First-principles data

crystal & space group & system & functional & remark & result & experiment \\
\hline
TmCuTeS & P21/c & - & HSE06 & 4f levels left out & theoretical minimum vertical gap between the valence and conduction bands 1.23 eV & - \\
rh-indium(III) oxide & - & - & GGA-PBE & doubtful & total (electronic + ionic) dielectric constant 13.8 & - \\
AlBe$_{2}$Te$_{2}$Cl$_{3}$ & #5 & - & r2SCAN+rVV10 & - & m$_{p}$* (large electron polaron) 1.053 mₑ; Fröhlich coupling constant for electrons 1.25; large electron polaron binding energy 66.2 meV; mean longitudinal optical phonon energy ħω_LO 52 meV; ε$_{static}$ (polaron model input) 6.1 & - \\
ordered In$_{0.5}$Ga$_{0.25}$Al$_{0.25}$Sb & P3m1 & neutral antisite Sb on the Ga sublattice (Sb$_{Ga}$), supercell size: 32 atoms, reference: pure elements & PBE+D4 & - & defect formation enthalpy ΔH$_{f}$ 1.42 eV & - \\
Nb2Sn & I4/mmm & - & r²SCAN & - & cell volume per atom 19.2 Å^3/atom & - \\
W$_{2}$TaN$_{3}$ & #187 & - & PET-MAD-S 1.6 (machine-learned potential) & - & C$_{44}$ 82.59 GPa; Poisson's ratio ν$_{H}$ in the Hill approximation 0.321; v$_{L}$ (polycrystal) 5.449 km/s; polycrystalline transverse sound velocity 2.795 km/s; Debye temperature (elastic) 427.8 K & - \\
NaSrAlH6 & P3m1 & - & r²SCAN & - & net magnetization 0.00 μ_B/atom & - \\
FeScGe & #189 & - & GGA-PBE & - & ρ 5.96 g cm⁻³; formation energy with respect to competing phases 3 meV atom⁻¹; E$_{coh}$ 4.82 eV per atom; D(E$_{F}$) 0.84 per eV per atom & - \\
Th2N2Se & P-3m1 & - & r²SCAN & - & ρ 9.32 g cm⁻³; formation energy with respect to competing phases -309 meV atom⁻¹; E$_{coh}$ 7.00 eV per atom & density = 9.43 g/cm³ (Ce2O2S type, X-ray density, X-ray diffraction) \\
perovskite TiYO$_{3}$ & - & - & r2SCAN+rVV10 & - & net magnetization 0.20 μ_B/atom & saturation moment per atom = 0.168 μB (orthorhombic GdFeO3-type perovskite, single crystal, 5 K, SQUID magnetometry) \\
2H-tungsten diselenide & - & -3.6% biaxial (0001) strain at constant perpendicular cell length & GFN1-xTB (tight binding) & - & E$_{strained}$ − E$_{unstrained}$ 33.70 meV atom⁻¹; average in-plane stress (tensile positive) -8.609 GPa & - \\
Al$_{2}$BP$_{3}$ & #156 & biaxially strained by -2.4% in the (0001) plane & HSE06 & - & theoretical direct band gap 2.290 eV & - \\
RhSi$_{3}$As$_{3}$ & #8 & - & r²SCAN & - & ε$_{∞}$ 16.98 & - \\
MoRuCo2 & P4/mmm & - & GGA-PBEsol & - & min. optical phonon freq. at Γ (imag. as negative) 147.9 cm^-1; ab-plane electron-phonon resistivity at 300 K 14.64 μΩ·cm; phonon-limited resistivity along the c axis at 300 K 9.471 μΩ·cm; e-ph coupling constant 0.283; electronic mean free path ℓ at 300 K 8.683 nm & - \\
BaCo2S2 & I4/mmm & - & r²SCAN & - & formation energy -0.96 eV per atom & - \\
GaN (gallium(III) nitride) & - & ε = -3% along [0001], all other strain components zero & GGA-PBE & - & theoretical band-gap energy 1.89 eV & unstrained GaN (P63mc): band gap = 3.3 eV (0 K, direct) \\
Eu$_{2}$Ba$_{2}$Sb$_{2}$O & #139 & - & r2SCAN+rVV10 & - & ρ 6.31 g cm⁻³; formation energy with respect to competing phases -68 meV atom⁻¹; E$_{coh}$ 4.42 eV per atom; D(E$_{F}$) 0.10 per eV per atom & - \\
zinc-blende SiGe & F-43m & - & PET-OMat-S (machine-learned potential) & without LO-TO splitting & highest optical phonon frequency at Γ 398 cm^-1 & Si0.5Ge0.5 (diamond-type random alloy, Fd-3m): highest zone-centre phonon = 490 cm⁻¹ (film, 300 K, Raman scattering) \\
FeCu$_{2}$TlS$_{3}$ & #28 & - & r²SCAN & - & ρ 5.84 g cm⁻³; E$_{coh}$ 3.76 eV per atom & - \\
NaCl-type magnesium selenide & - & at 6 gigapascals & GW (G₀W₀@LDA) & - & theoretical band-gap energy 2.90 eV & MgSe (zinc blende, F-43m) at ambient pressure: band gap = 4.05 eV (300 K) \\
FeKSiO$_{4}$ & #216 & - & r2SCAN+U+rVV10 & - & largest atom-resolved magnetic moment 3.82 Bohr magnetons; net magnetization 0.00 T; magnetic energy difference ΔE = E$_{other}$ − E$_{FM}$ (lowest-energy other order) -17.8 meV per magnetic atom & - \\
BaRa & #227 & - & r²SCAN & - & cell volume per atom 68.8 Å^3/atom & - \\
delafossite copper gallium oxide & #166 & - & r2SCAN+rVV10 & - & ρ 6.36 g cm⁻³; formation energy with respect to competing phases -10 meV atom⁻¹; E$_{coh}$ 4.77 eV per atom & density = 6.034 g/cm³ (X-ray) \\
Al$_{4}$GaSb$_{5}$ & #44 & biaxially strained by +1.5% in the (100) plane & GGA-PBEsol & - & cell volume per atom 29.8 Å^3/atom & - \\